First electron affinity
- Cu: 1.24 eV
- Zn: no stable anion